| Compound | Symmetry | Case | Method | Remark | Result | observed |
|---|---|---|---|---|---|---|
| Y6CuZn5 | No. 65 | - | r²SCAN | - | wavelength of the dip in reflectivity 390 nm; reflectance at the dip minimum 44 % | - |
| Zn4TiMo3O12 | No. 8 | - | DD-RSH-CAM with spin-orbit coupling | - | calculated lowest direct band-to-band transition energy minus band gap in DD-RSH-CAM 0.00 eV | - |
| CsOH·3H2O | No. 14 | strontium at the cesium position (Sr_Cs), Δμ at the growth limit of lowest defect ΔHf | r2SCAN+rVV10 with HSE06 band edges | - | defect formation energy at mid-gap 1.21 eV | - |
| Zr3Rh2Sn3 | No. 189 | - | r²SCAN | - | 4d orbital population per Zr atom (occupied states) 3.0; occupied Zr 4d band centre relative to EF -2.69 eV; 4d orbital population per Rh atom (occupied states) 8.3; occupied Rh 4d band centre relative to EF -3.01 eV; 5s orbital population per Sn atom (occupied states) 1.4; occupied Sn 5s band centre relative to EF -8.02 eV | - |
| Sr2Ac3N3H4 | I4/mmm | - | HSE | - | calculated E_gap 0.95 eV | - |
| NaPbO(AsO4) | No. 15 | - | r²SCAN | - | electron mass 5° off the c-axis 0.42 m₀; electron m* (∥ b) 0.48 m₀; me* at 5° from the (100) plane normal 0.51 m₀ | - |
| Si0.73B0.27O0.782N0.722 glass | - | - | r²SCAN | a learned potential made the glass | static relative permittivity 5.115 | - |
| TiGeO2 | No. 194 | - | r2SCAN+U | - | calculated density 4.09 g cm⁻³; E_hull (compound itself excluded from the hull) 287 meV atom⁻¹; N(EF) 0.24 per eV per atom | - |
| Sn2SiS4 | P21/c | (110) surface, ending in Sn over S, from the bulk band edges | r2SCAN+rVV10 | - | surface ionization energy 5.54 eV | - |
| LaYIrO6 | No. 163 | - | r²SCAN | - | EFG tensor eigenvalue Vzz for La -2.47 ×10²¹ V/m²; ηQ(La) 0.02; magnitude of the La quadrupole coupling constant 12.3 MHz; highest zero-field quadrupole resonance frequency of the La nuclei 2.63 MHz; EFG tensor eigenvalue Vzz for Y 6.93 ×10²¹ V/m²; ηQ(Y) 0.03 | - |
| iron monosilicide | No. 166 | - | PET-OMAD-S (machine-learned potential) | - | bulk modulus B0 240 GPa | FeSi (B20, P213): bulk modulus = 176 GPa (single crystal, single-crystal X-ray diffraction) |
| PbSi3C2Ge2 | Fmm2 | - | TASK | - | density of states within about 0.4 eV of the Fermi energy 0.242 states/eV per atom | - |